First-principles data

formula, symmetry, case, observed, theory, result
Ag4As, "I4/m, tetragonal", -, -, r2SCAN meta-GGA, main component Vzz of the EFG tensor at Ag 0.78 ×10²¹ V/m²; electric field gradient asymmetry η at the silver nucleus 0.83; main component Vzz of the EFG tensor at As -1.56 ×10²¹ V/m²; electric field gradient asymmetry η at the arsenic nucleus 0.00; As NQCC (absolute value) 11.7 MHz; highest pure quadrupole resonance frequency of arsenic 5.86 MHz
ordered Mg0.5Hg0.5Te, "I-42d, tetragonal", -, -, r2SCAN+rVV10, E_hull 15 meV/atom; atomization energy per atom 2.47 eV atom⁻¹; crystallographic density Dx 5.86 g/cm³; formation energy per atom including spin-orbit coupling -0.583 eV atom⁻¹
La3IrGa, "P-1, triclinic", -, -, r2SCAN meta-GGA, DOS at the Fermi level 0.74 per eV per atom
Mn2PdS4, "Fd-3m, cubic", -, -, r2SCAN + spin-orbit coupling, spin-only saturation magnetization μ₀M_s 0.57 T
RaCrS2, "P4/nmm, tetragonal", FM, -, r2SCAN meta-GGA, cell volume per atom 25.5 Å^3/atom
strontium zirconium trioxide (SrZrO3), "P4mm, tetragonal", -, -, r2SCAN shifted to the HSE06 gap, index of refraction at 589 nm for light polarized perpendicular to the c-axis 2.00; c-axis refractive index at 589 nm 1.99
NiGa3, "Pnma, orthorhombic", -, -, r2SCAN meta-GGA, bare intraband plasma frequency ħω_p 5.80 eV; smallest principal value of unscreened ħω_p 5.48 eV; lowest plasmon energy ħω_pl 14.93 eV; negative of the ratio of the real to the imaginary part of the permittivity at 633 nm 0.18; solar absorptance of an opaque sample 34 %; visible light transmittance of a 10 nm film 14 %
SnIrSe3, "P21/m, monoclinic", -, -, r2SCAN+rVV10, width of the hyperbolic region 0.05 eV; interband ε2 averaged over 800–2500 nm 10
BaLa4Cu5O12, P4/m, -, -, r2SCAN meta-GGA, cell volume per atom 13.1 Å^3/atom
Ba3In4Bi4, "Immm, orthorhombic", -, -, r2SCAN+rVV10, position of the reflectivity dip 650 nm; dip reflectance 51 %
KAgScCl5, C2/c, -, -, r2SCAN+rVV10, nearest-neighbour Sc–Cl distance 2.45 Å; nearest-neighbour Ag–Cl distance 2.54 Å; nearest-neighbour K–Cl distance 3.06 Å
SiAsSe, Pnna, -, -, r2SCAN+rVV10, stiffness coefficient c11 80.2 GPa; stiffness coefficient c12 46.9 GPa; stiffness coefficient c13 12.2 GPa; stiffness coefficient c22 82.3 GPa; stiffness coefficient c23 8.6 GPa; stiffness coefficient c33 27.5 GPa
ZnSnSb0.75P1.25, I-42d, random alloy, -, HSE06 hybrid DFT, calculated E_gap 0.90 eV
PbSn3, P-4m2, -, -, "r2SCAN+rVV10, from the optical spectrum", plasma frequency of the conduction electrons 1.65 eV
LaAuZn3, "Cmcm, orthorhombic", -, -, r2SCAN meta-GGA, zinc 3d occupation number per atom 10; barycentre of the filled part of the Zn 3d band referenced to the Fermi energy -7.32 eV
Ca2AuZn7, "P-4m2, tetragonal", -, -, r2SCAN meta-GGA, formation energy per atom -0.31 eV atom⁻¹
Mg2Al2Se3S2, "P-3m1, trigonal", -, -, r2SCAN+rVV10 and r2SCAN, electron–LO-phonon coupling constant αe 1.10; electron polaron stabilization energy 47 meV; electron-polaron mass m_pol 0.51 m_e
monoclinic aluminum orthoniobate, -, 300 K, "thermal conductivity = 2 W/(m K) (polycrystal, 90.6% dense, 298 K, laser flash with DSC heat capacity)", r2SCAN meta-GGA, phonon thermal conductivity 12 W m⁻¹ K⁻¹; κ_lat without phonon-isotope scattering 12 W m⁻¹ K⁻¹; lattice thermal conductivity at a grain size of 100 nm 7.0 W m⁻¹ K⁻¹; phonon thermal diffusivity 4.9 mm²/s; isochoric heat capacity Cv 2.47 MJ/(m³ K); heat-capacity-weighted anharmonic phonon linewidth as a percentage of frequency 1.6
Ca4AsNSe, "I4mm, tetragonal", electron carriers, -, r2SCAN + spin-orbit coupling, 600 K Seebeck coefficient when doped to 1e+18 carriers per cubic centimeter -486 μV K⁻¹; 600 K Seebeck coefficient when doped to 1e+19 carriers per cubic centimeter -291 μV K⁻¹; 600 K Seebeck coefficient when doped to 1e+20 carriers per cubic centimeter -121 μV K⁻¹
arsenopyrite-type RuAsS, -, -, -, r2SCAN meta-GGA, mean net atomic charge of Ru from Bader analysis 0.37 e; mean net atomic charge of As from Bader analysis 0.15 e; mean net atomic charge of S from Bader analysis -0.52 e
Na2LiRhH6, "P-3m1, trigonal", -, -, HSE06+BSE, lowest dipole-allowed exciton energy 3.634 eV; n_BSE(589 nm) 2.063
BaCuAsSe3, "P21/m, monoclinic", -, -, r2SCAN+rVV10, electron effective mass 0.30 m_e
ordered In0.5Al0.5P, "I-42d, tetragonal", -, -, r2SCAN meta-GGA, static dielectric constant ε0 11.0
ordered Mg0.5Zn0.5Te, "P-4m2, tetragonal", F_Te, -, HSE06 hybrid DFT, (+/−) defect level above the top of the valence band 1.88 eV; (+/−) defect level below the bottom of the conduction band 0.66 eV